Within r²SCAN, HfH₂Te (space group R3m) (remark: without LO-TO splitting) is found to have a top optical phonon of 1270 cm-1.
Within r²SCAN, Zn₇S₄Se₃ (space group R3m) (remark: without LO-TO splitting) is found to have a top optical phonon of 335 cm-1.
GaAgAu₄ (space group Cmmm) was studied in PBEsol (remark: without LO-TO splitting), where its top optical phonon equals 176 cm-1.
Within rVV10, SnFBr (space group C2/m) (at 2 GPa) (remark: without LO-TO splitting) is found to have a top optical phonon of 258 cm-1.
tolovkite (IrSbS) (space group P2₁3) was studied in r²SCAN (remark: without LO-TO splitting), where its top optical phonon equals 358 cm-1.
Within LDA, L12 SnPd₃ (space group Pm-3m) (+3% biaxial strain in the (110) plane) (remark: without LO-TO splitting) is found to have a top optical phonon of 215 cm-1.
VInO₄ (space group F-43m) was studied in PBEsol (remark: without LO-TO splitting), where its top optical phonon equals 984 cm-1. Measurements on VInO4 (Cmcm) find a highest zone-centre phonon of 918 cm⁻¹ (Raman).
SrCu (space group P63/mmc) was studied in r²SCAN+rVV10 (remark: without LO-TO splitting), where its top optical phonon equals 180 cm-1.
SrSnGeO5 (space group C2/c) was studied in r²SCAN (remark: without LO-TO splitting), where its top optical phonon equals 835 cm-1.
Within r²SCAN, Sr₂O₂F₂ (space group C2/m) (remark: without LO-TO splitting) is found to have a top optical phonon of 901 cm-1.
Within B3LYP, Pb₂CsFrF₆ (space group Fm-3m) (-2.4% biaxial strain in the (111) plane, other dimensions held) (remark: without LO-TO splitting) is found to have a top optical phonon of 436 cm-1.
InN (space group F-43m) was studied in r²SCAN (remark: without LO-TO splitting), where its top optical phonon equals 459 cm-1. When InN (F-43m) is measured, the highest zone-centre phonon is 457 cm⁻¹ (film, Raman scattering).
Within r²SCAN+U, CoLaB₃O₇ (space group Cmme) (remark: without LO-TO splitting) is found to have a top optical phonon of 1154 cm-1.
PtFeMnTi (space group Pmmm) was studied in PBEsol (remark: without LO-TO splitting), where its top optical phonon equals 285 cm-1.
alpha-GaTe (+4.5% uniaxial strain along [010]) was studied in PET-OMat-S+D3(BJ) (machine-learned potential) (remark: without LO-TO splitting), where its top optical phonon equals 273 cm-1. When unstrained GaTe (monoclinic layered, C2/m) is measured, the highest zone-centre phonon is 283 cm⁻¹ (single crystal, 300 K, micro-Raman).
CsCl-type AlFe was studied in PBEsol (remark: without LO-TO splitting), where its top optical phonon equals 358 cm-1.
Within PBEsol, SnCuAu₂ (space group Fm-3m) (at 2 GPa) (remark: without LO-TO splitting) is found to have a top optical phonon of 135 cm-1.
Within PBEsol, Mo₃Ru₂N₅ (space group P-6m2) (remark: without LO-TO splitting) is found to have a top optical phonon of 616 cm-1.
Within PBEsol, Zn₇CdSe₂Te₆ (space group Pmm2) (-0.8% biaxial strain in the (010) plane) (remark: without LO-TO splitting) is found to have a top optical phonon of 207 cm-1.
ordered Si₀.₅Sn₀.₅ (space group Pnnm) was studied in r²SCAN (remark: without LO-TO splitting), where its top optical phonon equals 459 cm-1.
Pb₂Cs₂O₃ (space group R-3m) was studied in PBEsol (remark: without LO-TO splitting), where its top optical phonon equals 614 cm-1.
Ta₂Si₃C₅ (space group P3m1) (-2.25% uniaxial strain along [0001], other dimensions held) was studied in r²SCAN (remark: without LO-TO splitting), where its top optical phonon equals 858 cm-1.
Tl₃AsSe₃ (space group R3m) was studied in r²SCAN (remark: without LO-TO splitting), where its top optical phonon equals 243 cm-1.
Ag₃Rb₃As₂ (space group R-3m) was studied in PBEsol (remark: without LO-TO splitting), where its top optical phonon equals 238 cm-1.